| formula | space group | system | functional | remark | result | observed |
|---|---|---|---|---|---|---|
| defect chalcopyrite cadmium gallium selenide | No. 82 | Ag_Cd, 1 of 5 replaced | DFT-PBEsol | - | theoretical widest DOS gap near the Fermi level EF 1.227 eV; theoretical energy of the lowest unoccupied state relative to the highest occupied state 0.000 eV | undoped CdGa2Se4 (I-4): band gap = 2.43 eV |
| Mn2HF3 | No. 9 | - | r2SCAN+U | - | formation energy per atom -2.2 eV atom⁻¹ | - |
| O3-NaScO2 | - | at a pressure of 8 GPa | WC | - | average volume per atom 11 Å^3/atom | NaScO2 (R-3m) at ambient pressure: volume = 11.77 Å³/atom (diffraction) |
| gallium arsenide | - | (001) biaxial strain, ε∥ = -3%, ε⊥ = 0 | DFT-PBE | - | theoretical band gap 0.4 eV | unstrained GaAs (F-43m): band gap = 1.35 eV (direct) |
| TaMoCS | No. 156 | - | DFT-r2SCAN | - | average volume per atom 13 Å^3/atom | - |
| AlWO4 | No. 12 | - | DFT-HSE06 | - | theoretical Eg^dir 2.39 eV; crystal density 7.73 g/cm3; E_hull (compound itself excluded from the hull) -15 meV per atom | density = 7.69 g/cm³ (single crystal) |
| MgMn2As2 | No. 115 | - | DFT-r2SCAN | - | largest site-resolved magnetic moment 4.00 μB; net magnetization 0.00 T; energy advantage of parallel spin alignment over the best alternative arrangement -444 meV per magnetic atom | - |
| aluminum antimonide | - | -3% axial strain in the [110] direction | DFT-PBE | - | average volume per atom 30 Å^3/atom | unstrained AlSb (F-43m): volume = 28.86 Å³/atom (diffraction) |
| ordered Ge0.5Si0.5O2 | No. 82 | - | HSE06@PBE | - | theoretical minimum direct band gap 6.853 eV | - |
| ordered Sc0.5In0.25Al0.25N | No. 10 | - | DFT-PBEsol | - | crystal density 5.489 g/cm3; mean NN distance 2.178 Å; lattice parameter a 5.351 Å; cell length b 3.158 Å; lattice parameter c 5.469 Å; β angle of the conventional unit cell 109.6 deg | - |
| BaCu4Sn2 | R-3m | - | DFT-r2SCAN | - | crystal density 7.22 g/cm3; E_hull (compound itself excluded from the hull) 103 meV per atom; E_coh 3.64 eV atom⁻¹; density of states at the Fermi energy 0.32 per eV per atom | - |
| VMoNi4 | Pmmm | - | DFT-r2SCAN | - | crystal density 9.12 g/cm3; E_coh 4.95 eV atom⁻¹; density of states at the Fermi energy 0.75 per eV per atom | - |
| CaCo2B2 | I4/mmm | - | DFT-r2SCAN | - | bulk modulus B 112 GPa | - |
| hcp Mg | P63/mmc | +1% biaxial strain in the (0001) plane | PBE+D3 | - | average volume per atom 22 Å^3/atom | unstrained Mg (P63/mmc): volume = 23.24 Å³/atom (diffraction) |
| LiCuClBr | P3m1 | (11-20) surface, 15.5 Å film | DFT-PBEsol | - | surface electron affinity 3.2 eV | - |
| ordered Nb0.5Ta0.5 | No. 221 | - | DFT-PBEsol | - | elastic tensor component C44 46.99 GPa; direction-averaged Drude plasma frequency 9.201 eV; mean ρ0 × λ over crystal directions 3.969 10⁻¹⁶ Ω m²; Poisson's ratio (Voigt–Reuss–Hill average) 0.378; polycrystalline P-wave velocity 4.516 km s⁻¹; transverse acoustic velocity vT in polycrystalline form 1.997 km s⁻¹ | - |
| SrCd2P2 | No. 164 | - | DFT-PBEsol | - | lowest optical phonon frequency at Γ (imaginary shown as negative) 71.66 cm^-1; direction-averaged lattice contribution to the thermal conductivity at room temperature 4.146 W m-1 K-1; in-plane (⊥ c) lattice thermal conductivity at room temperature 4.594 W m-1 K-1; phonon thermal conductivity along the c-axis at room temperature 3.250 W m-1 K-1; direction-averaged lattice contribution to the thermal conductivity at room temperature with every element isotopically pure 4.259 W m-1 K-1 | - |
| Zr3O4 | No. 220 | - | DFT-PBE | - | crystal density 7.21 g/cm3; E_hull (compound itself excluded from the hull) 471 meV per atom; E_coh 6.95 eV atom⁻¹; density of states at the Fermi energy 0.42 per eV per atom | - |
| AgSc2SbTe2 | No. 156 | - | DFT-PBE | - | crystal density 5.63 g/cm3; E_hull (compound itself excluded from the hull) 130 meV per atom; E_coh 3.81 eV atom⁻¹; density of states at the Fermi energy 0.076 per eV per atom | - |
| ordered Cd0.25Zn0.75Se | No. 215 | - | G0W0 from r2SCAN | - | minimum over k of Ec(k) − Ev(k) in r2SCAN-based G0W0 2.37 eV; lowest direct bandgap relative to the fundamental bandgap (one-shot GW from r2SCAN) 0.00 eV | Cd0.25Zn0.75Se (alloy, F-43m): band gap = 2.46 eV (film, 15 K, photoluminescence) |
| RbSnIO6 | P6322 | - | r2SCAN+rVV10 | - | net spin moment 0.0 μ_B/atom | - |
| Ru2CuAl | No. 119 | - | SevenNet-l3i5 (machine-learned potential) | without LO-TO splitting | highest phonon wavenumber at q = 0 (without LO–TO splitting) 290 cm^-1 | - |
| Li6TiSi2O9 | No. 36 | - | DFT-r2SCAN | - | net spin moment 0.0 μ_B/atom | - |
| Ca4Fe6O13 | No. 217 | - | r2SCAN+U | - | average volume per atom 16 Å^3/atom | - |
| thallium hexafluoroarsenate | No. 166 | - | DFT-PBE | - | crystal density 4.70 g/cm3; E_hull (compound itself excluded from the hull) -169 meV per atom; E_coh 3.64 eV atom⁻¹ | - |
| Ba2SiTe4 | P21/m | - | r2SCAN+rVV10 | - | theoretical band gap 1.4 eV | - |
| TaSn2 | No. 70 | - | DFT-r2SCAN | - | modulus of rigidity (G) 53 GPa; E 137 GPa | - |
| Pb2HgO2I2 | No. 12 | - | DFT-r2SCAN | - | electronic part of the relative permittivity (εel) 6.39 | - |
| ordered Zr0.75Hf0.25 | No. 221 | - | DFT-PBEsol | - | density of electronic states g(E) within roughly 0.2 eV on either side of the Fermi level 1.401 states/eV per atom; mean Fermi speed 4.628 10⁵ m/s; direction-averaged Drude plasma frequency 6.496 eV; mean ρ0 × λ over crystal directions 6.028 10⁻¹⁶ Ω m² | - |
| Sr2BC2N2(CN) | No. 8 | - | DFT-r2SCAN | - | formation energy per atom -0.4 eV atom⁻¹ | - |
| EuZn5 | No. 191 | - | DFT-r2SCAN | - | modulus of rigidity (G) 41 GPa; E 104 GPa | - |
| Sc3ReC4 | No. 71 | - | DFT-PBE | - | modulus of rigidity (G) 128 GPa; E 315 GPa | - |